Within PBEsol+DMFT, Al3Fe2 in I4/mmm is found to have a Sommerfeld constant of 17.600 mJ/(mol K²).

PdNiSc2C in P4/mmm was studied in DFT (r2SCAN), where its distance to the convex hull equals 48 meV per atom, its cohesion energy equals 5.51 eV per atom, its total density of states (TDOS) at EF equals 0.43 per eV per atom, its band value of the electronic specific heat coefficient equals 5.05 mJ/(mol K²) and its mass per unit volume equals 5.93 g/cm³.

Within DFT (r2SCAN), CeCo4B4-type Rh4HoB4 is found to have a distance to the convex hull of 16 meV per atom, a total density of states (TDOS) at EF of 0.46 per eV per atom, a band value of the electronic specific heat coefficient of 9.81 mJ/(mol K²) and a mass per unit volume of 9.91 g/cm³.

Within DFT (r2SCAN), AuNbTa3 in P-1 is found to have a distance to the convex hull of 88 meV per atom, a cohesion energy of 6.76 eV per atom, a total density of states (TDOS) at EF of 0.89 per eV per atom, a band value of the electronic specific heat coefficient of 10.55 mJ/(mol K²), a mass per unit volume of 15.55 g/cm³ and a ΔEf with SOC of -0.036 eV per atom.

CoK6S4 in P63mc was studied in r2SCAN+rVV10, where its phonon entropy at 50 K equals 45 J/(mol K), its phonon entropy at 100 K equals 144 J/(mol K), its phonon entropy at 200 K equals 298 J/(mol K), its phonon entropy at 298 K equals 399 J/(mol K), its phonon entropy at 600 K equals 586 J/(mol K) and its phonon entropy at 1000 K equals 726 J/(mol K).

Be2PN3 in Cmc21 was studied in DFT (PBEsol), where its ε∞ (isotropic average) equals 4.673, its mean linear thermal expansivity at 300 K equals 3.702 ×10⁻⁶ K⁻¹, its Grüneisen γ(300 K) equals 0.950, its Cp at 300 K equals 74.64 J/(mol K), its S(298.15 K) equals 39.990 J/(mol K) and its zero-frequency electronic refractive index (directional average) equals 2.162. Experiment gives it a linear thermal expansion coefficient of 6.57 10⁻⁶/K (323 to 1173 K, high-temperature powder X-ray diffraction).

GaRuMg2Sr in P4/mmm was studied in DFT (r2SCAN), where its distance to the convex hull equals 80 meV per atom, its cohesion energy equals 3.07 eV per atom, its total density of states (TDOS) at EF equals 0.32 per eV per atom, its band value of the electronic specific heat coefficient equals 3.75 mJ/(mol K²) and its mass per unit volume equals 4.22 g/cm³.

Within r2SCAN, harmonic, Ir2LiSi in Fm-3m is found to have an edge wavenumber ratio ν_high/ν_low for the first gap in the r2SCAN lattice vibration spectrum (1 in the absence of a gap) of 1.76, a zero-point energy (ZPE) calculated with r2SCAN of 52.5 meV per atom and a harmonic vibrational entropy at 298 K from r2SCAN of 97.2 J/(mol K).

KInSe2O6 in Pnma was studied in DFT (r2SCAN), where its phonon entropy at 50 K equals 24 J/(mol K), its phonon entropy at 100 K equals 76 J/(mol K), its phonon entropy at 200 K equals 168 J/(mol K), its phonon entropy at 298 K equals 239 J/(mol K), its phonon entropy at 600 K equals 390 J/(mol K) and its phonon entropy at 1000 K equals 511 J/(mol K).

CaRh2S6 in P-31m was studied in PBEsol+DMFT, where its Sommerfeld constant equals 7.200 mJ/(mol K²).

Within DFT (r2SCAN), Al3Ba8 in P-1 is found to have a distance to the convex hull of 31 meV per atom, a cohesion energy of 2.57 eV per atom, a total density of states (TDOS) at EF of 0.41 per eV per atom, a band value of the electronic specific heat coefficient of 10.7 mJ/(mol K²) and a mass per unit volume of 3.99 g/cm³.

Sr2CuAg3Sn4 in P-4m2 was studied in DFT (r2SCAN), where its distance to the convex hull equals 39 meV per atom, its cohesion energy equals 3.25 eV per atom, its total density of states (TDOS) at EF equals 0.39 per eV per atom, its band value of the electronic specific heat coefficient equals 9.2 mJ/(mol K²), its mass per unit volume equals 6.95 g/cm³ and its ΔEf with SOC equals -0.341 eV per atom.

BeH2 in P42/mnm was studied in r2SCAN, harmonic, where its edge wavenumber ratio ν_high/ν_low for the first gap in the r2SCAN lattice vibration spectrum (1 in the absence of a gap) equals 1, its zero-point energy (ZPE) calculated with r2SCAN equals 169.4 meV per atom and its harmonic vibrational entropy at 298 K from r2SCAN equals 20.1 J/(mol K). In experiments on BeH2 (phase not stated), the standard entropy is 17.6 J/(mol K) (298 K).

Within r2SCAN+U, HfTiF6 in R-3m is found to have a CV at 50 K of 47.2 J/(mol K), a CV at 100 K of 96.8 J/(mol K), a CV at 200 K of 147.2 J/(mol K), a CV at 298 K of 169.6 J/(mol K), a CV at 600 K of 190.4 J/(mol K) and a CV at 1000 K of 196.0 J/(mol K).

Within r2SCAN+rVV10, NiAu2(NH3)2(CN)4 in C2/c is found to have a CV at 50 K of 76 J/(mol K), a CV at 100 K of 146 J/(mol K), a CV at 200 K of 239 J/(mol K), a CV at 298 K of 285 J/(mol K), a CV at 600 K of 348 J/(mol K) and a CV at 1000 K of 391 J/(mol K).

Within PBEsol+DMFT, trinickel boride (Ni3B) in R-3c is found to have a Sommerfeld constant of 5.328 mJ/(mol K²). In experiments on Ni3B (Pnma), the Sommerfeld coefficient is 11.2 mJ/(mol K²) (single crystal).

Within r2SCAN, quasi-harmonic to first order, at constant pressure, with the electrons' part, if any, Hf2ScN3 in Immm is found to have a heat capacity at constant pressure at 300 K (r2SCAN) of 119.4 J/(mol K).

PdIrV2 in P4/mmm was studied in DFT (r2SCAN), where its distance to the convex hull equals 77 meV per atom, its cohesion energy equals 5.55 eV per atom, its total density of states (TDOS) at EF equals 0.72 per eV per atom, its band value of the electronic specific heat coefficient equals 6.80 mJ/(mol K²), its mass per unit volume equals 11.91 g/cm³ and its ΔEf with SOC equals -0.407 eV per atom.

Within DFT (r2SCAN), Ta2PtAl3 in P63/mmc is found to have a distance to the convex hull of 0.0 meV per atom, a cohesion energy of 6.09 eV per atom, a total density of states (TDOS) at EF of 0.28 per eV per atom, a band value of the electronic specific heat coefficient of 3.96 mJ/(mol K²), a mass per unit volume of 11.47 g/cm³ and a ΔEf with SOC of -0.696 eV per atom.

Au7Mg in I4/mmm was studied in DFT (r2SCAN), where its distance to the convex hull equals 0.0 meV per atom, its cohesion energy equals 3.42 eV per atom, its total density of states (TDOS) at EF equals 0.26 per eV per atom, its band value of the electronic specific heat coefficient equals 4.88 mJ/(mol K²), its mass per unit volume equals 16.75 g/cm³ and its ΔEf with SOC equals -0.214 eV per atom.

VNbHfN3 in Cm was studied in PBEsol+DMFT, where its Sommerfeld constant equals 10.740 mJ/(mol K²).

HfZn3 in Pm-3m was studied in PET-OMAD-S (machine-learned potential), where its lowest Γ-point phonon frequency excluding acoustic modes (imaginary reported as negative) equals 107.8 cm⁻¹, its mean linear thermal expansivity at 300 K equals 9.057 ×10⁻⁶ K⁻¹, its Grüneisen γ(300 K) equals 0.811, its Cp at 300 K equals 97.28 J/(mol K) and its S(298.15 K) equals 157.24 J/(mol K).

Pt2TiZrSi2(010) in Pmc21 (film 14.9 angstroms in thickness) was studied in PBEsol+DMFT, where its Sommerfeld constant equals 9.186 mJ/(mol K²).

Within DFT (r2SCAN), PdY2Ca in P4/mmm is found to have a distance to the convex hull of 96 meV per atom, a cohesion energy of 3.98 eV per atom, a total density of states (TDOS) at EF of 0.89 per eV per atom, a band value of the electronic specific heat coefficient of 8.40 mJ/(mol K²) and a mass per unit volume of 4.54 g/cm³.

Within DFT (r2SCAN), In2Ni9Mo in P4/mmm is found to have a distance to the convex hull of 33 meV per atom, a cohesion energy of 4.42 eV per atom, a total density of states (TDOS) at EF of 0.34 per eV per atom, a band value of the electronic specific heat coefficient of 9.6 mJ/(mol K²) and a mass per unit volume of 9.66 g/cm³.

Within PBEsol+DMFT, orthorhombic IrV is found to have a Sommerfeld constant of 4.664 mJ/(mol K²).

MoB4 in P63/mmc was studied in PBEsol+DMFT, where its Sommerfeld constant equals 1.550 mJ/(mol K²).

GaLa3O6 in Cmc21 was studied in first-order quasi-harmonic phonons in HSE06 (with r2SCAN's k-mesh correction), where its HSE06-calculated bulk modulus in the Reuss approximation at T = 300 K equals 114.8 GPa, its average linear CTE (300–1000 K, HSE06) equals 10.9 ×10⁻⁶ K⁻¹, its orientationally averaged CLTE at T = 300 K calculated with HSE06 equals 10.0 ×10⁻⁶ K⁻¹, its HSE06 Grüneisen parameter γ at 300 K equals 1.63, its specific heat at constant pressure at 300 K calculated with HSE06 equals 210 J/(mol K) and its (∂P/∂T)_V at 300 K (HSE06) equals 3.53 MPa/K.

Pt2EuNaP2 in P63/mmc was studied in DFT (r2SCAN), where its distance to the convex hull equals 64 meV per atom, its cohesion energy equals 4.53 eV per atom, its total density of states (TDOS) at EF equals 0.79 per eV per atom, its band value of the electronic specific heat coefficient equals 11.22 mJ/(mol K²), its mass per unit volume equals 8.54 g/cm³ and its ΔEf with SOC equals -0.949 eV per atom.

Within DFT (r2SCAN), CaRhF6 in R-3 is found to have a V(300 K) of 14.89 A^3/atom, a density at 300 K of 3.58 g/cm³, a static bulk modulus of 14 GPa and a heat capacity Cp at 300 K of 168.8 J/(mol K).

Cu2GaSe2S in Cc was studied in DFT (r2SCAN), where its distance to the convex hull equals 0.0 meV per atom, its cohesion energy equals 3.61 eV per atom, its total density of states (TDOS) at EF equals 0.50 per eV per atom, its band value of the electronic specific heat coefficient equals 7.08 mJ/(mol K²) and its mass per unit volume equals 5.30 g/cm³.

HfSc2Y in C2/m was studied in DFT (r2SCAN), where its distance to the convex hull equals 79 meV per atom, its cohesion energy equals 4.56 eV per atom, its total density of states (TDOS) at EF equals 0.99 per eV per atom, its band value of the electronic specific heat coefficient equals 9.32 mJ/(mol K²), its mass per unit volume equals 5.62 g/cm³ and its ΔEf with SOC equals 0.076 eV per atom.